{"formula": "TiLi2N2", "sg": "P-3m1, no. 164", "case": "(11-20) surface plane, 7.6 Å film", "xc": "GW (G0W0@r2SCAN)", "computed smallest direct gap [eV]": 2.629}
{"formula": "AlGa2BN4", "sg": "P-42m, no. 111", "xc": "HSEsol", "computed smallest direct gap [eV]": 4.228}
{"formula": "ordered Cd0.25Zn0.75O", "sg": "P-4m2, no. 115", "experiment": "Cd0.25Zn0.75O (alloy, P63mc): band gap = 2.46 eV (film, near-band-edge luminescence)", "xc": "r2SCAN meta-GGA", "computed smallest direct gap [eV]": 0.640}
{"formula": "Mo2S3Se", "sg": "P3m1", "xc": "revM11", "computed smallest direct gap [eV]": 5.631}
{"formula": "TeAsI", "sg": "P21/m, no. 11", "case": "+1.2% biaxial strain in the (100) plane", "xc": "GLLB-SC", "computed smallest direct gap [eV]": 1.452}
{"formula": "rock-salt gallium(III) nitride", "case": "+4.5% biaxial strain in the (110) plane", "experiment": "unstrained GaN (P63mc): band gap = 3.39 eV (300 K)", "xc": "HSE06 hybrid DFT", "computed smallest direct gap [eV]": 2.852, "energy relative to the unstrained cell [meV/atom]": 63.03, "mean in-plane stress, positive in tension [GPa]": 22.38}
{"formula": "Ta2Li2SeTe3", "sg": "P3m1, no. 156", "case": "at 1 GPa", "xc": "HSE06 hybrid DFT", "computed smallest direct gap [eV]": 1.122, "hole mass (harmonic mean over directions) [m_e]": 0.659}
{"formula": "TaLa2KS4O2", "sg": "P-1, no. 2", "xc": "HSE06 hybrid DFT", "computed smallest direct gap [eV]": 2.505}
{"formula": "Al4SiC4", "sg": "P63mc", "case": "-2% uniaxial strain along [0001]", "experiment": "unstrained Al4SiC4 (hexagonal wurtzite-type Al4SiC4, P63mc): smallest direct gap = 3.2 eV (phase modulated spectroscopic ellipsometry)", "xc": "MVS", "computed smallest direct gap [eV]": 2.243}
{"formula": "TiLa2SrO6", "sg": "R-3, no. 148", "case": "on the lattice of SrLa2SnO6", "xc": "RS-DDH", "computed smallest direct gap [eV]": 5.160}
{"formula": "Sc3IrO6", "sg": "R-3", "xc": "GGA-PBEsol", "computed smallest direct gap [eV]": 2.034}
{"formula": "ZnSnS2", "sg": "R3m, no. 160", "xc": "rev-vdW-DF2", "computed smallest direct gap [eV]": 1.066}
{"formula": "Co5V4Sb5", "sg": "I-4, no. 82", "case": "+2% biaxial strain in the (100) plane", "xc": "GGA-PBEsol", "computed smallest direct gap [eV]": 0.829}
{"formula": "AuS", "sg": "C2/m", "xc": "r2SCAN+D3(BJ)", "computed smallest direct gap [eV]": 1.365}
{"formula": "ordered Hf0.75Ti0.25O2", "sg": "Immm, no. 71", "xc": "HSE06 hybrid DFT", "computed smallest direct gap [eV]": 4.265}
{"formula": "AuRb2Br", "sg": "R-3m, no. 166", "xc": "DD-RSH-CAM", "computed smallest direct gap [eV]": 4.522}
{"formula": "ordered AlAs0.4Sb0.6", "sg": "R3m, no. 160", "xc": "GW (G0W0@HSE06)", "computed smallest direct gap [eV]": 1.679}
{"formula": "Li2HgSnS2Se2", "sg": "Fmm2", "xc": "B1WC", "computed smallest direct gap [eV]": 1.957}
{"formula": "K2TeBr4I2", "sg": "C2/m, no. 12", "case": "-3% biaxial strain in the (010) plane", "xc": "revTPSS", "computed smallest direct gap [eV]": 2.229}
{"formula": "Zn5HgS5Se", "sg": "P3m1, no. 156", "case": "-2.4% uniaxial strain along [0001], other dimensions held", "xc": "HSE06 hybrid DFT", "computed smallest direct gap [eV]": 2.210, "median energy of the optical transitions [eV]": 7.348, "energy relative to the unstrained cell [meV/atom]": 5.530, "uniaxial stress, positive in tension [GPa]": -3.348}
{"formula": "Zn2Hg2MgS5", "sg": "Imm2, no. 44", "xc": "HSE06 hybrid DFT", "computed smallest direct gap [eV]": 1.702}
{"formula": "HgHfCl6", "sg": "R-3", "case": "+4.5% uniaxial strain along [0001], other dimensions held", "xc": "DFT-LDA", "computed smallest direct gap [eV]": 1.924}
{"formula": "Sn2PtS5Se", "sg": "P3m1, no. 156", "xc": "HSE06+D3(BJ)", "computed smallest direct gap [eV]": 2.171, "hole mass (harmonic mean over directions) [m_e]": 1.169}
{"formula": "NiTiGe half-Heusler", "case": "+2.4% uniaxial strain along [111]", "xc": "HSE06 hybrid DFT", "computed smallest direct gap [eV]": 1.694, "hole mass (harmonic mean over directions) [m_e]": 0.713, "energy relative to the unstrained cell [meV/atom]": 6.706, "uniaxial stress, positive in tension [GPa]": 6.047}
{"formula": "Zn2BeSTe2", "sg": "P63mc, no. 186", "xc": "HSE06 hybrid DFT", "computed smallest direct gap [eV]": 1.474}
{"formula": "C15H26O3S", "sg": "P1, no. 1", "case": "at 0.5 GPa", "xc": "evGW0@r2SCAN", "computed smallest direct gap [eV]": 7.440}
{"formula": "Mg2SrTe3", "sg": "P-3m1, no. 164", "xc": "HSE12s", "computed smallest direct gap [eV]": 2.335, "median energy of the optical transitions [eV]": 5.154}
{"formula": "Ba2LaTaO6", "sg": "R-3", "case": "+0.8% uniaxial strain along [1-100]", "xc": "HSE06 hybrid DFT", "remark": "doubtful: the cells may differ in a second way, such as a distortion that only some of them made, so their differences needn't come from the stated change", "computed smallest direct gap [eV]": 5.228, "uniaxial stress, positive in tension [GPa]": 0.686}
{"formula": "HfSn2F8", "sg": "C2/m, no. 12", "case": "-1.5% biaxial strain in the (001) plane", "xc": "HSE06 hybrid DFT", "computed smallest direct gap [eV]": 5.098}
{"formula": "δ-vanadium oxyphosphate", "xc": "evGW0@r2SCAN", "computed smallest direct gap [eV]": 4.455}
{"formula": "ScB6As7", "sg": "R3", "case": "on the lattice of AlB6As7", "xc": "HSE06 hybrid DFT", "computed smallest direct gap [eV]": 2.328}
{"formula": "Mg2Si2P3Sb", "sg": "C2", "xc": "mTASK", "computed smallest direct gap [eV]": 2.113}